Computed values

r²SCAN run on MgHfZn11 (C2/m) finished: V/N = 15 Å³/atom
GGA-PBEsol run on Nb4VIr5 (P4/mmm) finished: V/N = 15 Å³/atom
HSE12+SOC run on BaAgCuSe2 (Cmme) finished: V/N = 25 Å³/atom
EAM (force field) run on CoPt (P-3m1) finished: V/N = 13 Å³/atom; vs experimental value: CoPt (P4/mmm): volume = 13.34 Å³/atom (diffraction)
vdW-DF3-opt1 run on Y4Se3SCl4 (Fmm2) finished: V/N = 27 Å³/atom
r²SCAN run on SrIr3Si2 (Imma) finished: V/N = 17 Å³/atom
r²SCAN run on Zr3Pd2Al7 (R-3m) finished: V/N = 17 Å³/atom
r²SCAN run on Cu9Ge (P4/mmm) finished: V/N = 12 Å³/atom
HSE06+D3(BJ) run on SiI3F (Pnma), at 4.5 GPa finished: V/N = 28 Å³/atom
r2SCAN+rVV10 run on V3SbO10 (P4/n) finished: V/N = 12 Å³/atom
r²SCAN run on CoMnS4 (P21/c) finished: V/N = 14 Å³/atom
GGA-PBEsol run on Ca2AgGe2 (C2/m) finished: V/N = 22 Å³/atom
LDA run on ZrTi2Mo (P4/mmm) finished: V/N = 17 Å³/atom
r²SCAN run on K2NiF4-type Ca2GeO4 (I4/mmm) finished: V/N = 12 Å³/atom; vs experimental value: Ca2GeO4 (Pnma): volume = 14.46 Å³/atom (295 K, diffraction)
r²SCAN run on PdGa2O5 (C2/m) finished: V/N = 11 Å³/atom
r²SCAN run on K2Y2NpO6 (C2/m) finished: V/N = 18 Å³/atom
GGA-PBEsol run on Ni3RhZr8 (P422) finished: V/N = 18 Å³/atom
r2SCAN+rVV10 run on BeAl2Ge2As4 (Pc) finished: V/N = 21 Å³/atom
r2SCAN+rVV10 run on Rb2LiLaCl6 (Fm-3m) finished: V/N = 29 Å³/atom
r2SCAN+rVV10 run on SbAs3Se6 (P21/m) finished: V/N = 26 Å³/atom
SOGGA run on KSrP (R-3m) finished: V/N = 33 Å³/atom
HSE run on Zn2MoO4(SeO3) (P21) finished: V/N = 14 Å³/atom; vs experimental value: volume = 13.87 Å³/atom (293 K, diffraction)
PBEsol+D3(BJ) run on MgSnBr6 (P312) finished: V/N = 27 Å³/atom
GGA-PBEsol run on SrTiPt2Al (I-4m2) finished: V/N = 20 Å³/atom
r2SCAN+rVV10 run on Sc4RuPd2Zn (R-3m) finished: V/N = 17 Å³/atom
r²SCAN run on CaPtAs (P-6m2) finished: V/N = 21 Å³/atom
r²SCAN run on Nb2AuAl (P4/mmm) finished: V/N = 17 Å³/atom
r²SCAN run on Zn4N (Pm-3m) finished: V/N = 14 Å³/atom
r²SCAN run on Rb2Cu5Te5 (Cmcm) finished: V/N = 27 Å³/atom
LDA run on PdPtSb2 (P-3m1) finished: V/N = 20 Å³/atom
r²SCAN run on OsW2Te4 (P-1) finished: V/N = 26 Å³/atom
r2SCAN+rVV10 run on Na3Ca3AlAs4 (P63mc) finished: V/N = 25 Å³/atom; vs experimental value: volume = 25.07 Å³/atom (diffraction)